When CuCrHfSe4 (Imma) is calculated with r2SCAN, the shear modulus is 33 GPa and the Young's modulus is 86 GPa.
When CsCl-type TmZn is calculated with r2SCAN+D4, the formation energy is -0.39 eV/atom.
We ran PBEsol on tetragonal BaAl2Se4 (No. 97) (remark: without LO-TO splitting) and found that its highest zone-center phonon is 417 cm-1.
When Hf4Ru2In5 (P2/m) is calculated with r2SCAN, the states at Fermi level with spin-orbit coupling is 0.52 per eV per atom.
We ran r2SCAN+rVV10 on triclinic C11H10N2 (No. 2) and found that its mean Bader basin volume (C) is 10.7 Å³, its mean Bader basin volume (H) is 6.7 Å³ and its mean Bader basin volume (N) is 13.7 Å³.
When B2 ScZn (No. 221) (wavelength: 555, thickness: 200) is calculated with PBEsol, the least plasma energy over polarisations is 4.50 eV, the ratio of the second-greatest to the greatest of the three principal plasma energies is 1, the reflectance at 555 nm is 50 %, the plasmonic quality −ε1/ε2 at 555 nm is 0.00, the lightness L* is 76 and the redness a* is 2.
When the (130) surface plane of tetragonal CaY4Cu4Zn (No. 83) is calculated with r2SCAN, the work function is 3.24 eV.
We ran r2SCAN+U on triclinic BiMnO(PO4) (No. 2) (at 600 K) and found that its median free path (heat carriers) is 15 nm, its median speed (heat carriers) is 2.3 km/s and its median lifetime (heat carriers) is 5.8 ps.
When monoclinic Li2Cr2O7·2H2O (No. 15) is calculated with r2SCAN, the bulk modulus is 31 GPa.
We ran r2SCAN on Ca4TbO(BO3)3 (Cm) and found that its mean Bader charge (Ca) is 1.61 e, its mean Bader charge (Tb) is 2.23 e, its mean Bader charge (B) is 2.40 e and its mean Bader charge (O) is -1.59 e.
When tetragonal Pt6AuIn (No. 123) is calculated with r2SCAN, the nearest neighbours (Pt–Au) is 2.82 Å, the nearest neighbours (Pt–In) is 2.82 Å and the nearest neighbours (Pt–Pt) is 2.82 Å.
We ran rVV10 on Li at the Pd position (LiPd) in tetragonal TiPd2 (No. 139) (1 in 18) (remark: doubtful: it includes the strain energy of another functional's geometry) and found that its substitution energy is 0.33 eV.
When the (100) surface of SrCu2S2 (I41/amd) is calculated with r2SCAN (remark: may be polar), the surface energy is 0.61 J/m2.
When holes in the valence band of monoclinic YScGe2O7 (No. 5) is calculated with r2SCAN + spin-orbit coupling, the Seebeck coefficient at 600 K (doping 1e+18 per cm³) is 763 μV/K, the Seebeck coefficient at 600 K (doping 1e+19 per cm³) is 565 μV/K, the Seebeck coefficient at 600 K (doping 1e+20 per cm³) is 368 μV/K and the Seebeck coefficient at 600 K (doping 1e+21 per cm³) is 182 μV/K.
We ran r2SCAN+rVV10 on tetragonal dicesium disulfide (Cs2S2) (No. 92) and found that its energy above hull is 12 meV/atom, its cohesive energy is 3.08 eV/atom and its density is 3.33 g/cm³. In the lab, Cs2S2 (Immm) shows a density of 3.83 g/cm³.
When La on Ba's site in BaYCuSe3 (Cmcm) is calculated with r2SCAN+rVV10 with HSE06 band edges (remark: further charges may be stable), the transition level above valence band (+1/0) is 1.74 eV and the transition level below conduction band (+1/0) is 0.04 eV.
We ran PBEsol+DMFT on orthorhombic TaNi3 (No. 59) (+2% uniaxial strain along [100], other dimensions held) and found that its largest lasting moment of a d shell in the paramagnet is 0.075 μB, its largest instantaneous moment of a d shell is 1.037 μB and its mass enhancement of the quasiparticles is 1.277.
When L21 Co2MnSi is calculated with r2SCAN (remark: metallic, and in good metals electrons carry most of the heat), the electronic thermal conductivity by Wiedemann Franz at 300 K (PBEsol) is 67 W/(m K), the bulk over shear modulus is 1.84, the longitudinal sound speed is 7.31 km/s, the transverse sound speed is 4.10 km/s, the mean sound speed is 4.57 km/s, the Debye temperature is 613 K and the minimum lattice thermal conductivity is 1.8 W/(m K). When it is measured, the Debye temperature is 520 K (calorimetric, low-temperature specific heat).
We ran r2SCAN + spin-orbit coupling on CB electrons in tetragonal CaPdBN (No. 129) (remark: The undoped crystal's own electrons and holes change the coefficient by 10 μV/K or more up to 10²⁰ per cm³ at 300 K, up to 10²¹ at 600 K and up to 10²¹ at 900 K, and the second set's often at heavier doping and lower temperature too. Those values hang on the overlap, and on giving electrons and holes the same relaxation time. r2SCAN can close a real gap. HSE06 gives these bands no gap) and found that its Seebeck coefficient at 900 K (doping 1e+18 per cm³) is -8 μV/K, its Seebeck coefficient at 900 K (doping 1e+19 per cm³) is -8 μV/K, its Seebeck coefficient at 900 K (doping 1e+20 per cm³) is -16 μV/K and its Seebeck coefficient at 900 K (doping 1e+21 per cm³) is -65 μV/K.
When monoclinic MgV2Se4 (No. 12) is calculated with r2SCAN, the density of states within about 0.2 eV of the Fermi level is 0.507 states/eV per atom.
When tetragonal In2SnS (No. 122) (-0.75% biaxial strain in the (001) plane) is calculated with PET-OMat-S (machine-learned potential), the lowest optical phonon at the zone centre (negative if imaginary) is 33.21 cm⁻¹.
When rhombohedral magnesium fluorotitanate (MgTiF6) (No. 148) is calculated with r2SCAN, the rms displacement along one axis at 298 K (Mg) is 0.085 Å, the rms displacement along one axis at 298 K (Ti) is 0.077 Å and the rms displacement along one axis at 298 K (F) is 0.119 Å.
When tetragonal Cs2MgI4 (No. 139) is calculated with LDA, the hole mass (harmonic mean over directions) is 0.893 m_e.
When tetragonal Cd4SbAsBr2 (No. 82) is calculated with r2SCAN0, the computed smallest direct gap is 2.192 eV.